Crystal, Space group, Case, Theory, Remark, Computed VBM–CBM gap [eV], measured
rhombohedral HgZn4Te5, No. 160, -, DD-r2SCANH+SOC, -, 1.14, -
CuScHfS4, Imma, -, HSE06 hybrid DFT, -, 0.90, -
monoclinic In2F3, No. 12, -, DD-r2SCANH, -, 2.69, -
rock-salt VO, Fm-3m, on the r2SCAN+U structure, HSE06 hybrid DFT, -, 3.17, -
TbCrO3, Pnma, -, r2SCAN+U, 4f levels left out, 2.99, "optical gap 3.27 eV (from a Tauc plot for a direct gap, at an unstated temperature, by diffuse reflectance, on a powder)"
tetragonal Hf2Bi, No. 139, -, HSE06 hybrid DFT, -, 0.00, -
hexagonal ScPtAl, No. 189, -, BEEF-vdW, -, 0.00, -
tetragonal CdAl4Sb4S, No. 82, -, HSE06 hybrid DFT, -, 1.62, -
orthorhombic Ag5VS4Br2, No. 38, -, r2SCAN meta-GGA, -, 0.61, -
tetragonal Ca2Au4GaGe3, No. 115, P = 8 GPa, AM05, -, 0.00, -
orthorhombic Ti2I5Br, No. 38, -, HSE06+D3, -, 1.51, -
BaZnPF, P4/nmm, -, HSE06 hybrid DFT, -, 1.23, -
tetragonal Mg2HfGa, No. 123, -, HSE06 hybrid DFT, -, 0.00, -
tetragonal CaFeCoSi2, No. 119, -, r2SCAN meta-GGA, -, 0.00, -
Hf2NbCN2, I4mm, -, r2SCAN meta-GGA, -, 0.00, -
Sr2AgGa, R3m, -, DFT (PBEsol), -, 0.00, -